Computed values

With r²SCAN+U, we obtain for La2CrO2I4 [P-1] a magnetic moment of 0.00 μB/atom. With DFT (r2SCAN), we obtain for SrNaSb [P6₃/mmc, #194] a density ρ of 4.11 g/cc and an atomization energy per atom of 2.77 eV atom⁻¹. Calculations on SrN₆ [I4/mcm, #140] with DFT (r2SCAN) yield a density ρ of 2.69 g/cc, an energy relative to competing phases of 111 meV/atom and an atomization energy per atom of 4.54 eV atom⁻¹. As measured, SrN6 (Fddd) has a density of 2.73 g/cm³. With r²SCAN+U, we obtain for CoNi₂Li₃O₆ [C2/m, #12] a magnetic moment of 0.17 μB/atom. With DFT (PBE), we obtain for the Ni₂Pt (100) surface [Immm, #71] (6.7-Å-thick slab) a density of states within about 0.2 eV of the Fermi energy of 1.592 states/eV per atom, a spin polarization near E_F of -70.48 % and a largest single-site spin moment (m_max) of 0.837 Bohr magnetons. With rev-vdW-DF2, we obtain for InScN₂ [P3m1, #156] a CBM effective mass of 0.20 m_0. With vdW-DF, we obtain for MoPtSe4 [Cmmm] a calculated VBM–CBM gap of 0.00 eV. Calculations on β-Mg₃As₂ with DFT (PBEsol) yield a density ρ of 3.521 g/cc, a mean nearest-neighbor separation of 2.665 Å, a lattice parameter a of 4.262 Å, a unit-cell edge length c of 6.680 Å and a mean bond length between the As site and its 7 nearest neighbours of 2.753 Å. When Mg3As2 (P-3m1) is measured, a = 4.26, c = 6.738 Å (hexagonal high-temperature modification). When Mg3As2 (D5_3, Ia-3) is measured, the density is 3.165 g/cm³. With r²SCAN+U+rVV10, we obtain for MnPO₄ [C2/c, #15] a density ρ of 3.41 g/cc and an energy relative to competing phases of 48 meV/atom. In the lab, MnPO4 (purpurite, Pnma) shows a density of 3.4 g/cm³. Calculations on Al₂ZnP₂I₂ [C2, #5] ((001) plane strained biaxially by +2%) with PW91 yield a calculated VBM–CBM gap of 1.01 eV. Calculations on WCoNi₂O₆ [R3, #146] with DFT (r2SCAN) (remark: the magnetic order is undecided) yield a magnetic moment of 0.30 μB/atom. Calculations on TaAg₃S₄ [P4̄3m, #215] with DFT (r2SCAN) yield an optical dielectric constant calculated with r2SCAN of 4.56. With DFT (PBEsol), we obtain for wurtzite MgS a lowest ω_opt(Γ) (< 0 if imaginary) of 84.87 1/cm, a κ_l,avg (300 K) of 30.41 W/m·K, a phonon thermal conductivity κ_ph in the plane normal to c at 300 K of 30.07 W/m·K, a κ_L along the c axis at 300 K of 31.10 W/m·K and an average κ_L at 300 K (isotopically pure) of 31.80 W/m·K. With r²SCAN+U, we obtain for delafossite FeAgO₂ [R3̄m, #166] an E_form of -1.17 eV atom⁻¹. With HSE06@PBE, we obtain for alpha-quartz SiO₂ [P3₂21, #154] ((0001) plane strained biaxially by -1.2%) a calculated smallest direct gap of 7.885 eV. Measurements on unstrained SiO2 (P42/mnm) find an optical gap of 8.75 eV (single crystal, 290 K, optical absorption threshold). Calculations on Ba2PbTiO6 [Fm-3m] with hybrid DFT (HSE06) yield a calculated minimum direct band gap of 3.00 eV.